{"formula": "monoclinic ZnHg3Te4", "sg": "Pm", "case": "uniaxial [100] strain of -1.2%", "xc": "PET-MAD-S 1.6+D3(BJ) (machine-learned potential)", "average volume per atom [Å3/atom]": 32.8}
{"formula": "monoclinic Pt3OsSb3As3Te2", "sg": "P21", "xc": "r²SCAN+rVV10", "average volume per atom [Å3/atom]": 20.8}
{"formula": "monoclinic Ru2Ca2Ge2C", "sg": "C2/m", "xc": "DFT-r2SCAN", "average volume per atom [Å3/atom]": 18.1}
{"formula": "triclinic Co7K5O12", "sg": "P1", "xc": "r²SCAN+U", "average volume per atom [Å3/atom]": 14.6}
{"formula": "monoclinic ZrTeO5", "sg": "C2/c", "xc": "DFT-r2SCAN", "average volume per atom [Å3/atom]": 12.7}
{"formula": "tetragonal Nb7B2", "sg": "I4/mmm", "xc": "DFT-r2SCAN", "average volume per atom [Å3/atom]": 15.5}
{"formula": "ZrIrAgAl", "sg": "F-43m", "xc": "HSE12s", "average volume per atom [Å3/atom]": 16.7}
{"formula": "monoclinic AuPdTe4", "sg": "C2/m", "xc": "r²SCAN+rVV10", "average volume per atom [Å3/atom]": 25.4}
{"formula": "Hf2Si", "sg": "I4/mcm", "xc": "DFT-r2SCAN", "average volume per atom [Å3/atom]": 18.5}
{"formula": "IrGe", "sg": "Pnma", "xc": "DFT-HSE06", "average volume per atom [Å3/atom]": 15.4, "expt.": "volume = 15.37 Å³/atom (diffraction)"}
{"formula": "monoclinic Pd3CoMoP5", "sg": "P21", "xc": "r²SCAN+rVV10", "average volume per atom [Å3/atom]": 14.7}
{"formula": "rhombohedral Nb6CaCs2Cl18", "sg": "R-3", "xc": "r²SCAN+rVV10", "average volume per atom [Å3/atom]": 24.3}
{"formula": "tetragonal SnMnBiO6", "sg": "P42nm", "xc": "DFT-r2SCAN", "average volume per atom [Å3/atom]": 12.0}
{"formula": "orthorhombic CdHgSBr", "sg": "Cmmm", "xc": "r²SCAN0", "average volume per atom [Å3/atom]": 27.7}
{"formula": "orthorhombic In3CuP2S2", "sg": "Fmm2", "xc": "DFT-r2SCAN", "average volume per atom [Å3/atom]": 23.6}
{"formula": "Hf2MoC3", "sg": "P-3m1", "xc": "DFT-r2SCAN", "average volume per atom [Å3/atom]": 11.7}
{"formula": "orthorhombic BaAsF", "sg": "Cmcm", "case": "biaxial ε∥ = +2%, (001) plane", "xc": "DFT-HSE06", "average volume per atom [Å3/atom]": 25.1}
{"formula": "monoclinic Sn8Ge3Si5", "sg": "Pm", "xc": "PET-OMAD-S (machine-learned potential)", "average volume per atom [Å3/atom]": 27.1}
{"formula": "montroydite (HgO)", "sg": "Pnma", "xc": "r²SCAN+D3(BJ)", "average volume per atom [Å3/atom]": 16.2, "expt.": "volume = 16.07 Å³/atom (diffraction)"}
{"formula": "Ba2SrCl6", "sg": "P-62m", "xc": "DFT-PBEsol", "average volume per atom [Å3/atom]": 26.7}
{"formula": "monoclinic Ni3Cu2Se8", "sg": "C2/m", "xc": "DFT-r2SCAN", "average volume per atom [Å3/atom]": 18.5}
{"formula": "Co2CdSi", "sg": "Cmmm", "xc": "HSE12", "average volume per atom [Å3/atom]": 12.2}
{"formula": "trigonal GaCrVC", "sg": "P-3m1", "xc": "DFT-r2SCAN", "average volume per atom [Å3/atom]": 11.7}
{"formula": "orthorhombic PtIrSi2", "sg": "Pmc21", "case": "superlattice, 3/3 stacking", "xc": "DFT-r2SCAN", "average volume per atom [Å3/atom]": 14.6}
{"formula": "monoclinic OsCaNaSiO6", "sg": "P21", "xc": "DFT-HSE06", "average volume per atom [Å3/atom]": 10.0}
{"formula": "rhombohedral Ga2In2AsP3", "sg": "R3m", "xc": "DFT-r2SCAN", "average volume per atom [Å3/atom]": 23.8}
{"formula": "orthorhombic HgLiCs2Br5", "sg": "Cmc21", "xc": "r²SCAN+rVV10", "average volume per atom [Å3/atom]": 35.5}
{"formula": "tetragonal InNi2Ho2", "sg": "P4/mbm", "xc": "DFT-r2SCAN", "average volume per atom [Å3/atom]": 19.3}
{"formula": "HgAl2Se4", "sg": "P-42m", "xc": "DFT-r2SCAN", "average volume per atom [Å3/atom]": 26.0, "expt.": "HgAl2Se4 (I-4): volume = 24.99 Å³/atom (diffraction)"}
{"formula": "rhombohedral ScCl", "sg": "R-3m", "xc": "DFT-r2SCAN", "average volume per atom [Å3/atom]": 23.8}
{"formula": "Na3AlF6", "sg": "I4/mmm", "case": "at 15 GPa", "xc": "MACE-MPA-0 (machine-learned potential)", "average volume per atom [Å3/atom]": 11.9, "expt.": "Na3AlF6 (P21/c) at ambient pressure: volume = 11.75 Å³/atom (diffraction)"}
{"formula": "CO2", "sg": "C2/m", "xc": "DFT-PBEsol", "average volume per atom [Å3/atom]": 10.2, "expt.": "CO2 (Pa-3): volume = 14.82 Å³/atom (150 K, diffraction)"}